Simulation summary

tetragonal ordered CuIn₀.₅Ga₀.₅Te₂ in I4̄2m, no. 121; r2SCAN+rVV10; pressure derivative of the highest mode frequency 6.1 cm-1/GPa; Grüneisen constant of the highest-frequency vibration 1.54; minimum Grüneisen coefficient of vibrational modes with wavenumbers of at least 50 cm-1 -0.3; volumetric elastic modulus 55 GPa
tetragonal Ga₂Te₅ in I4/m, no. 87; r2SCAN+rVV10; pressure derivative of the highest mode frequency 3.8 cm-1/GPa; Grüneisen constant of the highest-frequency vibration 0.37; minimum Grüneisen coefficient of vibrational modes with wavenumbers of at least 50 cm-1 0.2; volumetric elastic modulus 23 GPa
alpha-O₇Si₂Y₂; r²SCAN; pressure derivative of the highest mode frequency 3.9 cm-1/GPa; Grüneisen constant of the highest-frequency vibration 0.51; minimum Grüneisen coefficient of vibrational modes with wavenumbers of at least 50 cm-1 -3.2; volumetric elastic modulus 135 GPa [lab value: O7Si2Y2 (γ, P21/c): bulk modulus = 112 GPa (ceramic)]
rhombohedral F₃In in R3̄c, no. 167; r²SCAN; pressure derivative of the highest mode frequency -5.7 cm-1/GPa; Grüneisen constant of the highest-frequency vibration -0.15; minimum Grüneisen coefficient of vibrational modes with wavenumbers of at least 50 cm-1 -0.9; volumetric elastic modulus 16 GPa
tetragonal Fe₅Ni₂ in I4/mmm, no. 139; r²SCAN; pressure derivative of the highest mode frequency 2.7 cm-1/GPa; Grüneisen constant of the highest-frequency vibration 1.58; minimum Grüneisen coefficient of vibrational modes with wavenumbers of at least 50 cm-1 1.44; volumetric elastic modulus 184 GPa
hexagonal CSb₃Zr₅ in P6₃/mcm, no. 193; r²SCAN; pressure derivative of the highest mode frequency 4.1 cm-1/GPa; Grüneisen constant of the highest-frequency vibration 0.83; minimum Grüneisen coefficient of vibrational modes with wavenumbers of at least 50 cm-1 0.22; volumetric elastic modulus 122 GPa
tetragonal SSiZr in P4/nmm, no. 129; r²SCAN; pressure derivative of the highest mode frequency 3.5 cm-1/GPa; Grüneisen constant of the highest-frequency vibration 1.32; minimum Grüneisen coefficient of vibrational modes with wavenumbers of at least 50 cm-1 0.82; volumetric elastic modulus 131 GPa [lab value: bulk modulus = 141 GPa (tetragonal PbFCl-type, high-pressure synchrotron XRD)]
tetragonal Lu₂PbPd₂ in P4/mbm, no. 127; r²SCAN; pressure derivative of the highest mode frequency 3.2 cm-1/GPa; Grüneisen constant of the highest-frequency vibration 1.79; minimum Grüneisen coefficient of vibrational modes with wavenumbers of at least 50 cm-1 0.8; volumetric elastic modulus 96 GPa
tetragonal Ge₂PrRh₂ in I4/mmm, no. 139; r²SCAN; pressure derivative of the highest mode frequency 2.9 cm-1/GPa; Grüneisen constant of the highest-frequency vibration 1.50; minimum Grüneisen coefficient of vibrational modes with wavenumbers of at least 50 cm-1 1.2; volumetric elastic modulus 129 GPa
L12 LaSn₃; r²SCAN; pressure derivative of the highest mode frequency 4.5 cm-1/GPa; Grüneisen constant of the highest-frequency vibration 1.90; minimum Grüneisen coefficient of vibrational modes with wavenumbers of at least 50 cm-1 1.9; volumetric elastic modulus 59 GPa [lab value: bulk modulus = 51.5 GPa (295 K, from elastic constants of the neutron phonon dispersion)]
tetragonal P₃RbZn₄ in P4/mmm, no. 123; r²SCAN; pressure derivative of the highest mode frequency 5.1 cm-1/GPa; Grüneisen constant of the highest-frequency vibration 0.66; minimum Grüneisen coefficient of vibrational modes with wavenumbers of at least 50 cm-1 0.66; volumetric elastic modulus 41 GPa
cubic ordered ZnTe₀.₁₂₅Se₀.₈₇₅ in F4̄3m, no. 216; r²SCAN; pressure derivative of the highest mode frequency 6.5 cm-1/GPa; Grüneisen constant of the highest-frequency vibration 1.91; minimum Grüneisen coefficient of vibrational modes with wavenumbers of at least 50 cm-1 -1.4; volumetric elastic modulus 63 GPa
yttrium aluminum garnet (Al₅O₁₂Y₃); r²SCAN; pressure derivative of the highest mode frequency 4.8 cm-1/GPa; Grüneisen constant of the highest-frequency vibration 1.03; minimum Grüneisen coefficient of vibrational modes with wavenumbers of at least 50 cm-1 0.56; volumetric elastic modulus 187 GPa [lab value: bulk modulus = 180 GPa]
orthorhombic MnPt₅ in Cmmm, no. 65; r²SCAN; pressure derivative of the highest mode frequency 2.1 cm-1/GPa; Grüneisen constant of the highest-frequency vibration 2.36; minimum Grüneisen coefficient of vibrational modes with wavenumbers of at least 50 cm-1 2.36; volumetric elastic modulus 239 GPa
CaCu5-type Cu₅Sr in P6/mmm, no. 191; r²SCAN; pressure derivative of the highest mode frequency 5.5 cm-1/GPa; Grüneisen constant of the highest-frequency vibration 2.06; minimum Grüneisen coefficient of vibrational modes with wavenumbers of at least 50 cm-1 0.3; volumetric elastic modulus 91 GPa
cubic HfMgRh₂ in Fm3̄m, no. 225; r²SCAN; pressure derivative of the highest mode frequency 2.8 cm-1/GPa; Grüneisen constant of the highest-frequency vibration 1.58; minimum Grüneisen coefficient of vibrational modes with wavenumbers of at least 50 cm-1 1.58; volumetric elastic modulus 171 GPa
tetragonal Ag₂SiTe₄Zn in I4̄2m, no. 121; r2SCAN+rVV10; pressure derivative of the highest mode frequency 7.2 cm-1/GPa; Grüneisen constant of the highest-frequency vibration 1.03; minimum Grüneisen coefficient of vibrational modes with wavenumbers of at least 50 cm-1 -0.5; volumetric elastic modulus 50 GPa
rock-salt LaSb in Fm3̄m, no. 225; r2SCAN+rVV10; pressure derivative of the highest mode frequency 4.4 cm-1/GPa; Grüneisen constant of the highest-frequency vibration 2.10; minimum Grüneisen coefficient of vibrational modes with wavenumbers of at least 50 cm-1 2.1; volumetric elastic modulus 57 GPa [lab value: bulk modulus = 71.5 GPa (powder, high-pressure X-ray diffraction)]
triclinic AgF₁₂Ta₂ in P1̄, no. 2; r2SCAN+rVV10; pressure derivative of the highest mode frequency 2.1 cm-1/GPa; Grüneisen constant of the highest-frequency vibration 0.06; minimum Grüneisen coefficient of vibrational modes with wavenumbers of at least 50 cm-1 -0.1; volumetric elastic modulus 21 GPa
monoclinic Cu₂MgS₃SeSi in Cm, no. 8; r²SCAN; pressure derivative of the highest mode frequency 7.4 cm-1/GPa; Grüneisen constant of the highest-frequency vibration 1.15; minimum Grüneisen coefficient of vibrational modes with wavenumbers of at least 50 cm-1 -1.3; volumetric elastic modulus 77 GPa
kermesite (OS₂Sb₂); r2SCAN+rVV10; pressure derivative of the highest mode frequency 7.6 cm-1/GPa; Grüneisen constant of the highest-frequency vibration 0.28; minimum Grüneisen coefficient of vibrational modes with wavenumbers of at least 50 cm-1 -2.3; volumetric elastic modulus 23 GPa
hexagonal Al₅Fe₂ in P6₃/mmc, no. 194; r²SCAN; pressure derivative of the highest mode frequency 5.7 cm-1/GPa; Grüneisen constant of the highest-frequency vibration 1.55; minimum Grüneisen coefficient of vibrational modes with wavenumbers of at least 50 cm-1 -0.4; volumetric elastic modulus 118 GPa
rhombohedral Pd₄Zr₃ in R3̄, no. 148; r²SCAN; pressure derivative of the highest mode frequency 3.0 cm-1/GPa; Grüneisen constant of the highest-frequency vibration 2.38; minimum Grüneisen coefficient of vibrational modes with wavenumbers of at least 50 cm-1 1.3; volumetric elastic modulus 156 GPa
Zn2GeSiN4 in I-4; r²SCAN; pressure derivative of the highest mode frequency 4.6 cm-1/GPa; Grüneisen constant of the highest-frequency vibration 1.11; minimum Grüneisen coefficient of vibrational modes with wavenumbers of at least 50 cm-1 0.54; volumetric elastic modulus 202 GPa
W2Ga5 in P4/mbm; r²SCAN; pressure derivative of the highest mode frequency 2.9 cm-1/GPa; Grüneisen constant of the highest-frequency vibration 1.70; minimum Grüneisen coefficient of vibrational modes with wavenumbers of at least 50 cm-1 0.4; volumetric elastic modulus 156 GPa
hexagonal PrRhSn in P6̄2m, no. 189; r²SCAN; pressure derivative of the highest mode frequency 3.8 cm-1/GPa; Grüneisen constant of the highest-frequency vibration 2.09; minimum Grüneisen coefficient of vibrational modes with wavenumbers of at least 50 cm-1 1.4; volumetric elastic modulus 105 GPa
cubic Ca₃Fe₂O₁₂Si₃ in Ia3̄d, no. 230; r2SCAN+U; pressure derivative of the highest mode frequency 4.9 cm-1/GPa; Grüneisen constant of the highest-frequency vibration 0.76; minimum Grüneisen coefficient of vibrational modes with wavenumbers of at least 50 cm-1 0.47; volumetric elastic modulus 155 GPa [lab value: bulk modulus = 159 GPa (andradite, single crystal, isothermal, static compression)]
monoclinic SSe₂ in C2, no. 5; r2SCAN+rVV10; pressure derivative of the highest mode frequency -9.9 cm-1/GPa; Grüneisen constant of the highest-frequency vibration -0.40; minimum Grüneisen coefficient of vibrational modes with wavenumbers of at least 50 cm-1 -0.4; volumetric elastic modulus 13 GPa
gamma-Nb4N3 in I4/mmm; r²SCAN; pressure derivative of the highest mode frequency 3.7 cm-1/GPa; Grüneisen constant of the highest-frequency vibration 1.84; minimum Grüneisen coefficient of vibrational modes with wavenumbers of at least 50 cm-1 1.0; volumetric elastic modulus 300 GPa
D022 TaNi3 in I4/mmm; r²SCAN; pressure derivative of the highest mode frequency 2.1 cm-1/GPa; Grüneisen constant of the highest-frequency vibration 1.99; minimum Grüneisen coefficient of vibrational modes with wavenumbers of at least 50 cm-1 1.79; volumetric elastic modulus 243 GPa
anti-ThCr2Si2-type BiLa₂O₂; r²SCAN; pressure derivative of the highest mode frequency 6.5 cm-1/GPa; Grüneisen constant of the highest-frequency vibration 0.94; minimum Grüneisen coefficient of vibrational modes with wavenumbers of at least 50 cm-1 0.72; volumetric elastic modulus 63 GPa
tetragonal Mg₂Rh in I4/mmm, no. 139; r²SCAN; pressure derivative of the highest mode frequency 7.7 cm-1/GPa; Grüneisen constant of the highest-frequency vibration 1.45; minimum Grüneisen coefficient of vibrational modes with wavenumbers of at least 50 cm-1 0.35; volumetric elastic modulus 63 GPa